Simulation summary

[r2SCAN] NaTlCa2F8 [Pmmm]: hull distance = 26 meV per atom, crystal binding energy relative to isolated atoms = 4.48 eV atom⁻¹, density = 4.74 g/cm3, spin-orbit-corrected formation energy per atom = -3.276 eV atom⁻¹
[r2SCAN] Ir2CuZn8 [Immm]: ρ × λ (worst axis) = 17.9 ×10⁻¹⁶ Ω m²
[r2SCAN] Sc2TiO5 [Cmcm]: mh* (harmonic average over directions) = 1.418 m0
[r2SCAN] BaNiRhP2 [I-4m2]: formation enthalpy = -0.95 eV atom⁻¹
[PBEsol] Ba2TiSnO6 [Fm-3m], -2.25% (001) biaxial strain: lowest q = 0 optical phonon frequency ν_opt (minus sign if imaginary) = 83.91 cm-1, direction-averaged optical dielectric constant = 5.253, directionally averaged long-wavelength refractive index = 2.292, birefringence n∥ − n⊥ relative to the optic axis = -0.006
[r2SCAN] La2Zn7Ga [P-4m2] (remark: metallic, and in good metals electrons carry most of the heat): K/G = 2.04, vl = 4.29 km s⁻¹, vt = 2.34 km s⁻¹, Debye sound velocity vD = 2.60 km s⁻¹, T_Debye = 289 K, minimum lattice thermal conductivity = 0.69 W/mK
[r2SCAN with HSE06 band edges] AuSn on 4H-SiC (000-1) (remark: this method failed its lab check): n-type barrier height = 2.05 eV, p-type barrier height = 1.09 eV
[HSE06] Ga2SiO5 [Pnnm]: formation enthalpy = -2.31 eV atom⁻¹
[r2SCAN] AcCuS2 [P21/c]: occupation n_3d per Cu atom = 9.7, band center ε_3d − E_VBM of occupied Cu states = -2.03 eV, occupation n_6d per Ac atom = 1.8, occupation n_5f per Ac atom = 0.4, band center ε_5f − E_VBM of occupied Ac states = -2.57 eV, occupation n_3p per S atom = 4.7
[r2SCAN] Cd3SSe2 [P63mc], neutral native cadmium interstitial (Cd_i), 48-atom supercell: greatest distance moved by any host atom = 0.343 Å
[r2SCAN] LaRhIr2 [R-3m]: N(EF) including spin-orbit coupling = 0.82 per eV per atom, spin-orbit-corrected cohesive energy E_coh = 6.08 eV atom⁻¹
[MACE-MPA-0 (machine-learned potential)] eta-AuSn4 [Ccce], +0.8% uniaxial deformation along [001]: lowest q = 0 optical phonon frequency ν_opt (minus sign if imaginary) = 14.58 cm-1
[r2SCAN] Mg6B2N [P-6m2]: lowest principal value of ρe-ph at room temperature from the r2SCAN functional = 12.43 μΩ cm, resistivity anisotropy ρ_max/ρ_min (r2SCAN) = 15.94, phonon-limited resistivity at 77 K from the Ziman formula (r2SCAN) = 1.14 μΩ cm, r2SCAN phonon-limited TCR at room temperature = 0.484 % per K, τ_Drude (300 K, r2SCAN) = 17.1 fs, ħω_p (r²SCAN) = 3.97 eV
[PET-MAD-S 1.6 (machine-learned potential)] molybdenum phosphide (MoP) [Cmcm] (remark: without LO-TO splitting): maximum zone-center phonon frequency (no LO-TO splitting) = 452 cm-1 [observed: MoP (P-6m2): highest zone-centre phonon = 409 cm⁻¹ (single crystal, Raman at room temperature)]
[r2SCAN+U] AlVO3 [P21/m], absolute temperature 300 K: phonon thermal conductivity (κph) = 26 W/mK, isotopically pure lattice thermal conductivity = 26 W/mK, κL at 100 nm grain size = 14 W/mK, thermal diffusivity due to phonons = 9.8 mm²/s, volumetric heat capacity at constant volume = 2.61 MJ/(m³ K), mode-heat-capacity-weighted average anharmonic linewidth as a percentage of frequency = 1.1
[r2SCAN] TiSnO4 [I41md]: ferroelectric switching barrier (upper bound) = 230 meV per atom, upper bound on the polar well depth = 193 meV per atom, intrinsic coercive field Ec (upper bound) = 65.8 MV/cm, excess energy of the non-polar reference phase over the polar crystal = 193 meV per atom
[r2SCAN+rVV10] C6H4FeN3O4S [P-1]: dE_g/dP = -90.5 meV/GPa, computed hydrostatic deformation potential of the gap (dE_g/dlnV) = 1.06 eV, computed volume deformation potential of the minimum direct band gap = 1.13 eV, volume scaling exponent of the magnetic moment = 0.79, bulk modulus B = 11.8 GPa
[r2SCAN] amorphous ZrO2, S on O's site, mean over sites (remark: the same calculation in HSE06 failed its lab check; a learned potential made the glass): charge-state transition level (2+/+) referenced to the VBM = 2.34 eV, charge-state transition level (+/0) referenced to the VBM = 1.19 eV, charge-state transition level (0/−) referenced to the VBM = 3.78 eV, charge-state transition level (2+/0) referenced to the VBM = 1.76 eV
[r2SCAN + spin-orbit coupling] K2CaSn2S4 [C2/m]: valence-band spin-splitting energy = 0.00 meV, k-linear spin-splitting coefficient of the valence band = 0.00 eV Å, CB spin splitting = 0.00 meV, coefficient α of the linear-in-k spin splitting in the conduction band = 0.00 eV Å
[r2SCAN] vanadium dioxyfluoride (VO2F) [Cc], absolute temperature 600 K: a-axis lattice thermal conductivity = 2.5 W/mK, κ_lat (b axis) = 2.5 W/mK, κL along c = 4.2 W/mK
[r2SCAN] strontium molybdate (SrMoO4) [C2/m]: electron DOS effective mass = 2.1 m0, effective DOS Nc (T = 300 K) = 7.6e+19 cm⁻³, energy of the next conduction band above the lowest one = 0.16 eV, mh* = 20 m0, density-of-states mass md* for holes = 14 m0, 300 K effective density of valence-band states NV = 1.4e+21 cm⁻³
[r2SCAN+rVV10] C10H9NO [P21]: minimum carbon–hydrogen bond distance d_min = 1.08 Å, minimum carbon–nitrogen bond distance d_min = 1.16 Å, minimum carbon–oxygen bond distance d_min = 1.22 Å, C–C nearest-neighbor distance = 1.39 Å
[r2SCAN+DMFT at 600 K] titanium(III) oxide (Ti2O3) [C2/c], double counting: following, kelvin: 600: share of the density of states projected onto magnetic ions at the poorer gap edge in dynamical mean-field theory (0 if there is no gap or a wide band sets it) = 0.00 %
[r2SCAN] ordered CaSn0.5Ge0.5 [Amm2]: ρ × λ (worst axis) = 46.8 ×10⁻¹⁶ Ω m²